Calculated properties

## Hf2TiV2Se10 (P-3m1, no. 164)
PBEsol+DMFT results
linear specific heat coefficient γ: 63.37 mJ/(mol K²)

## Al3BC3 (P63cm)
DFT (r2SCAN) results
Cv (T = 50 K): 4.9 J/(mol K)
Cv (T = 100 K): 25.2 J/(mol K)
Cv (T = 200 K): 72.8 J/(mol K)
Cv (T = 298 K): 105.7 J/(mol K)
Cv (T = 600 K): 148.4 J/(mol K)
Cv (T = 1000 K): 163.8 J/(mol K)

## Mg3Ni2In7 (Cmmm, no. 65)
DFT (r2SCAN) results
distance to the convex hull: 61 meV per atom
cohesive energy per atom: 2.71 eV per atom
electronic density of states at the Fermi level N(E_F): 0.41 per eV per atom
band value of the electronic specific heat coefficient: 11.5 mJ/(mol K²)
crystal density: 6.44 g/cm3

## MoTlOF2 (Imma, no. 74), C2/m order
PBEsol+DMFT results
linear specific heat coefficient γ: 17.115 mJ/(mol K²)

## Nb3Ir5 (Cmmm)
DFT (r2SCAN) results
distance to the convex hull: 58 meV per atom
cohesive energy per atom: 7.44 eV per atom
electronic density of states at the Fermi level N(E_F): 0.62 per eV per atom
band value of the electronic specific heat coefficient: 11.68 mJ/(mol K²)
crystal density: 16.68 g/cm3
E_form (SOC): -0.576 eV per atom

## NiTa2Se6 (C2/m)
PBEsol+DMFT results
linear specific heat coefficient γ: 4.464 mJ/(mol K²)

## Heusler ScNi2Sn (Fm-3m, no. 225)
PBEsol+DMFT results
linear specific heat coefficient γ: 7.020 mJ/(mol K²)

## LaLuCu2O5 (Cm, no. 8), +3.6% uniaxial strain along [010]
PBEsol+DMFT results
linear specific heat coefficient γ: 10.854 mJ/(mol K²)

## Ba3P4 (Fdd2, no. 43)
r2SCAN+rVV10 results
vibrational entropy at 50 K: 36.4 J/(mol K)
vibrational entropy at 100 K: 96.6 J/(mol K)
vibrational entropy at 200 K: 189.7 J/(mol K)
vibrational entropy at 298 K: 252.7 J/(mol K)
vibrational entropy at 600 K: 370.3 J/(mol K)
vibrational entropy at 1000 K: 458.5 J/(mol K)

## CuHg2AlTe4 (I-4), element: Hg
r2SCAN+rVV10, harmonic, at constant volume results
constant-volume heat capacity at 298 K (r2SCAN, harmonic approximation): 192.0 J/(mol K)

## Ti2W5 (R-3m, no. 166)
DFT (r2SCAN) results
distance to the convex hull: 17 meV per atom
cohesive energy per atom: 7.09 eV per atom
electronic density of states at the Fermi level N(E_F): 0.77 per eV per atom
band value of the electronic specific heat coefficient: 12.74 mJ/(mol K²)
crystal density: 15.19 g/cm3
E_form (SOC): -0.045 eV per atom

## YB2C2 (P4/mbm, no. 127)
DFT (r2SCAN) results
distance to the convex hull: 0.0 meV per atom
cohesive energy per atom: 6.88 eV per atom
electronic density of states at the Fermi level N(E_F): 0.18 per eV per atom
band value of the electronic specific heat coefficient: 2.15 mJ/(mol K²)
crystal density: 4.39 g/cm3
experiment: Sommerfeld coefficient 3.15 mJ/(mol K²) (below 1.6 K, by heat capacity, on a textured polycrystal)